The point defect Mn_Cr in Ta₃W₄Cr intermetallic (space group P4/mmm) (1 in 4) was studied in rSCAN, where its electronic density of states near the Fermi level (within about 0.4 eV) equals 0.531 states/eV per atom.

Within PBEsol, Sr₄Pt₂Cd₆Al₅Ga₃ (space group Fmm2) is found to have an electronic density of states near the Fermi level (within about 0.4 eV) of 0.439 states/eV per atom.

Within optB88-vdW, the tungsten vanadium oxide WVO₄ (space group I4₁md) (+3% uniaxial strain along [100]) is found to have an electronic density of states near the Fermi level (within about 0.4 eV) of 0.408 states/eV per atom.

the hafnium tantalum vanadium carbide Hf₂Ta₃VC₆ (space group P-3m1) was studied in SCAN, where its electronic density of states near the Fermi level (within about 0.4 eV) equals 0.309 states/eV per atom.

Within r²SCAN+rVV10, the rubidium manganese vanadium bromide RbMnVBr₆ (space group P312) (remark: doubtful: the run may have ended in a false, metastable or unconverged electronic or spin state) is found to have an electronic density of states near the Fermi level (within about 0.4 eV) of 0.449 states/eV per atom.

Pt substituting for Ga in Nb2GaC MAX phase (space group P63/mmc) (1 in 8) was studied in rev-vdW-DF2, where its electronic density of states near the Fermi level (within about 0.4 eV) equals 0.407 states/eV per atom.

Within LDA, the aluminum gallium telluride Al₂GaTe₃ (space group C2/m) is found to have an electronic density of states near the Fermi level (within about 0.4 eV) of 0.341 states/eV per atom.

Within HSE06, SbRh₃ (space group Pm-3m) is found to have an electronic density of states near the Fermi level (within about 0.4 eV) of 0.299 states/eV per atom.

Within WC, CoSnPb intermetallic (space group P4/mbm) (1 + 1 superlattice) is found to have an electronic density of states near the Fermi level (within about 0.4 eV) of 0.786 states/eV per atom.

Co3Pt (space group Pm-3m) was studied in r2SCAN, where its electronic density of states near the Fermi level (within about 0.4 eV) equals 0.840 states/eV per atom, its spin polarization near the Fermi level equals -73.90 % and its largest atomic spin magnetic moment equals 2.102 Bohr magnetons.

Within PBEsol, the point defect Sn_As (next to 1 Ga and 3 In) in In₅GaN₄As₂ (space group P1) (1 in 4) is found to have an electronic density of states near the Fermi level (within about 0.4 eV) of 0.099 states/eV per atom.

Within PBEsol, the scandium chromium gold carbide Sc₂CrAuC (space group Cmmm) (spins 120° spiral) is found to have an electronic density of states near the Fermi level (within about 0.4 eV) of 0.717 states/eV per atom and a largest atomic spin magnetic moment of 1.231 Bohr magnetons.

Within r2SCAN, the point defect Ni_Pd in palladium boride Pd₂B (space group Pnnm) (12.5% Ni) is found to have an electronic density of states near the Fermi level (within about 0.4 eV) of 0.272 states/eV per atom.

Within r2SCAN, the point defect v_Ru⁰ (next to 3 Pt and 9 Ru) in Ru₅Pt intermetallic (space group P-62m) (36-atom cell) is found to have an electronic density of states near the Fermi level (within about 0.4 eV) of 0.920 states/eV per atom.

Within r2SCAN, BaSr₂FeSn₂O₉ (space group P-3m1) is found to have an electronic density of states near the Fermi level (within about 0.4 eV) of 0.091 states/eV per atom, a spin polarization near the Fermi level of 98.04 % and a largest atomic spin magnetic moment of 3.436 Bohr magnetons.

V₅W₃ intermetallic (space group Cmmm) was studied in r²SCAN+SOC, where its electronic density of states near the Fermi level (within about 0.4 eV) equals 1.098 states/eV per atom.

Hf₂TeSe (space group Pmc2₁) was studied in HSE06, where its electronic density of states near the Fermi level (within about 0.4 eV) equals 0.243 states/eV per atom.

Within PBEsol, the point defect In_Pt in L12 TiPt₃ (4.17% In) is found to have an electronic density of states near the Fermi level (within about 0.4 eV) of 0.939 states/eV per atom.

PtPdAgGa (space group Cmm2) was studied in BEEF-vdW, where its electronic density of states near the Fermi level (within about 0.4 eV) equals 0.300 states/eV per atom.

Within r2SCAN, Mg₄IrZn intermetallic (space group I4/mcm) is found to have an electronic density of states near the Fermi level (within about 0.4 eV) of 0.382 states/eV per atom.

the lanthanum europium aluminum germanide LaEu₂Al₆Ge₆ (space group P-31m) was studied in r2SCAN, where its electronic density of states near the Fermi level (within about 0.4 eV) equals 0.754 states/eV per atom, its spin polarization near the Fermi level equals 76.86 % and its largest atomic spin magnetic moment equals 6.488 Bohr magnetons.

Within r2SCAN, the point defect v_Mo⁰ (site 2 of 2) in MgMo₄Ir₅ intermetallic (space group P4/mmm) (40-atom cell) is found to have an electronic density of states near the Fermi level (within about 0.4 eV) of 0.669 states/eV per atom.

Experiment gives UCu2Si2 (I4/mmm) an ordered moment of 2 μB (for U, neutron powder diffraction). Within optB88-vdW, UCu2Si2 (space group I4/mmm) is found to have an electronic density of states near the Fermi level (within about 0.4 eV) of 1.186 states/eV per atom and a largest atomic spin magnetic moment of 2.096 Bohr magnetons.

Ca₂Rh₃NiGa₄ intermetallic (space group P-4m2) was studied in HSE06, where its electronic density of states near the Fermi level (within about 0.4 eV) equals 0.293 states/eV per atom.

Within SOGGA, the point defect Mo_Hf in HfTiAg₂ intermetallic (space group P4mm) (1 in 8) is found to have an electronic density of states near the Fermi level (within about 0.4 eV) of 0.603 states/eV per atom.

Within HSE06, Mg₁₄YMn intermetallic (space group P-6m2) is found to have an electronic density of states near the Fermi level (within about 0.4 eV) of 0.399 states/eV per atom, a spin polarization near the Fermi level of -5.66 % and a largest atomic spin magnetic moment of 4.423 Bohr magnetons.

Within PBEsol+SOC, NbCo₂ intermetallic (space group Immm) is found to have an electronic density of states near the Fermi level (within about 0.4 eV) of 1.354 states/eV per atom, a largest atomic spin magnetic moment of 0.841 Bohr magnetons and a largest magnitude of the atomic orbital moment μL of 0.056 Bohr magnetons.

Within BLYP, Ba₂Co₃Rh₃Pb₄ intermetallic (space group P6/mmm) (1 + 1 superlattice) (remark: doubtful) is found to have an electronic density of states near the Fermi level (within about 0.4 eV) of 1.009 states/eV per atom and a largest atomic spin magnetic moment of 0.000 Bohr magnetons.

the strontium palladium silicide SrPdSi (space group P2₁3) was studied in HSE06, where its electronic density of states near the Fermi level (within about 0.4 eV) equals 0.231 states/eV per atom.

Within PBEsol, Al₆SbAsTe₄ (space group C2/m) is found to have an electronic density of states near the Fermi level (within about 0.4 eV) of 0.278 states/eV per atom, a modulus of rigidity (Hill average) of 32.20 GPa, a Hill-averaged Young's modulus of 83.05 GPa, a Γ-point frequency of the computational cell's topmost phonon branch of 292.4 cm-1, an E_mix (ref. Al₃SbTe₂ and Al₃AsTe₂, both Immm) of 1.985 meV per atom and a VRH Poisson's ratio of 0.289.

Si₇C₆Ge (space group R3m) was studied in r²SCAN+rVV10, where its electronic density of states near the Fermi level (within about 0.4 eV) equals 0.121 states/eV per atom.

the yttrium zirconium oxide YZr₄O₉ (space group P1) (at 5 GPa) was studied in PBEsol, where its electronic density of states near the Fermi level (within about 0.4 eV) equals 0.284 states/eV per atom.